Computed values

[r2SCAN] Nb6Pd5Au in Immm: volume per atom = 16.3 A^3/atom
[r2SCAN] LaSi3N5 in P212121: nitrogen 2p occupation number per atom = 4.5, N 2p-band center vs. VBM (occupied states) = -3.13 eV
[r2SCAN] palladium(II) selenide (PdSe) in R3m: ε″ (interband, 0.5 eV) = 61, ε″ (interband, 0.75 eV) = 33, ε″ (interband, 1 eV) = 34, ε″ (interband, 1.25 eV) = 30, ε″ (interband, 1.5 eV) = 25, ε″ (interband, 2 eV) = 17
[HSE06 + SOC] GaAs–Cd0.5625Zn0.4375S heterointerface (substrate: GaAs(110)): valence band discontinuity ΔEv (positive if higher in GaAs) = 1.52 eV, computed bandgap of GaAs = 1.30 eV, computed bandgap of Cd0.5625Zn0.4375S = 2.50 eV
[BEEF-vdW] CoNi7Ge4 in Pm, Cu substituting for Ni (site 2 of 7), 1 in 14 (remark: doubtful: it includes the strain energy of another functional's geometry): substitution energy E_sub = 0.71 eV
[r2SCAN] Sr3Ga2Sn2 in Immm: electronic density of states at the Fermi level N(EF) = 0.27 per eV per atom
[r2SCAN] Sc2MgRh2 in P4/mbm: Vzz(Sc) = 1.93 ×10²¹ V/m², scandium electric field gradient (EFG) asymmetry parameter = 0.40, unsigned quadrupole coupling constant (QCC) of Sc = 10.3 MHz, Sc NQR frequency ν_NQR (highest line) = 2.17 MHz, Vzz(Mg) = 2.32 ×10²¹ V/m², magnesium electric field gradient (EFG) asymmetry parameter = 0.00
[r2SCAN+U] ScWO4 in Cmmm (remark: without LO-TO splitting): maximum zone-center phonon frequency (no LO-TO splitting) = 836 cm-1
[r2SCAN+U] BaMnTcO6 in P312: spacing between the uppermost valence band and the next one of like spin = 1.24 eV
[r2SCAN] Ca2AlO3F in P4/nmm: average electron effective mass = 0.72 m0
[r2SCAN] NdB3O6 in C2/c: volume per atom = 10.2 A^3/atom [measured: volume = 10.36 Å³/atom (diffraction)]
[r2SCAN] Sr2Cu4ZnGa3 in P-4m2: R(450 nm) = 65 %, R(550 nm) = 72 %, R(633 nm) = 69 %, R(650 nm) = 69 %